RhTaO4 (P2/c) was studied in r²SCAN, where its electron effective mass equals 0.90 electron masses.
Within r²SCAN, WUB4 (Cmmm) is found to have a highest phonon frequency of 897 cm-1, a mean phonon frequency of 449 cm-1, a Debye temperature of the mean phonon frequency of 862 K, a widest phonon gap of 164 cm-1, a zero point energy of 83.5 meV/atom and an isochoric specific heat at 298 K of 0.216 J/(g K).
A (111) slab of SnGaCo4MnCr (P4/mmm) was studied in r²SCAN, where its surface energy equals 2.01 J/m².
Within r²SCAN, Pd8Y2As (P4/mmm) is found to have a colour CIELAB (L*) of 78, a colour CIELAB (a*) of 2, a colour CIELAB (b*) of 1 and a colour CIELAB (C*) of 3.
Within r²SCAN, reznitskyite (VMgCaO4F) (remark: elastically unstable) is found to have a density of 3.34 g/cm³.
Within rev-vdW-DF2, iodargyrite (silver iodide) is found to have a bulk modulus of 30 GPa. Experiment gives AgI (P63mc) a bulk modulus of 24 GPa (295 K).
Within r²SCAN, Pd17La7P12 (C2/m) is found to have a shear modulus of 49.3 GPa, a Young's modulus of 132 GPa, a Poisson ratio of 0.33, a density of 8.15 g/cm³, a hydrostatic bulk modulus of 133 GPa and a universal anisotropy index of 0.11.
Co3Ni (P63/mmc) was studied in r²SCAN, where its density equals 9.22 g/cm³, its cohesive energy equals 4.73 eV/atom and its states at Fermi level equals 0.50 per eV per atom.
Within r2SCAN with HSE06 band edges, Cl on S's site in zinc-blende CdS (F-43m) (remark: further charges may be stable) is found to have a transition level above valence band (+1/0) of 2.08 eV and a transition level below conduction band (+1/0) of 0.03 eV. In the lab, CdS (P63mc) shows a defect level below the conduction band of 0.03 eV (for Cl, donor, on S site) and a defect level below the conduction band of 0.03 eV (for Cl, donor, S site).
Within r²SCAN, amorphous Co44Fe36P20 (remark: a learned potential made the glass) is found to have a density of 7.63 g/cm³.
AlZn4Au3Y2 (P-4m2) was studied in r²SCAN, where its volume equals 18.9 Å³ per atom.
Within r²SCAN, In8AuCa2 (P4/mmm) is found to have an interband ε2 (0.5 eV) of 103, an interband ε2 (0.75 eV) of 90, an interband ε2 (1 eV) of 53, an interband ε2 (1.25 eV) of 45, an interband ε2 (1.5 eV) of 39 and an interband ε2 (2 eV) of 18.
CaEuRh2Sn4 (Amm2) was studied in r²SCAN, where its plasma frequency equals 3.20 eV, its rms Fermi velocity equals 4.39 ×10⁵ m/s, its resistivity times mean free path equals 22.6 ×10⁻¹⁶ Ω m², its lowest plasma frequency equals 2.84 eV, its highest plasma frequency equals 3.52 eV and its resistivity times mean free path along best axis equals 19.5 ×10⁻¹⁶ Ω m².
CB electrons in MgSb2F12 (magnesium hexafluoroantimonate) (P-1) was studied in r2SCAN+SOC, where its Seebeck coefficient at 600 K (doping 1e+18 per cm³) equals -555 μV/K, its Seebeck coefficient at 600 K (doping 1e+19 per cm³) equals -358 μV/K, its Seebeck coefficient at 600 K (doping 1e+20 per cm³) equals -173 μV/K and its Seebeck coefficient at 600 K (doping 1e+21 per cm³) equals -46 μV/K.
F on O's site in Sc11Nb3O24 (P1) (site 1a at 0.31 0.76 0.12, in the growth that favours it most) was studied in r2SCAN with HSE06 band edges (remark: further charges may be stable), where its formation energy with Fermi level in mid gap equals -0.99 eV.
Within r²SCAN, LiOsO2F2 (P21/c) is found to have a mean Bader charge (Li) of 0.92 e, a mean Bader charge (Os) of 2.47 e, a mean Bader charge (O) of -0.96 e and a mean Bader charge (F) of -0.73 e.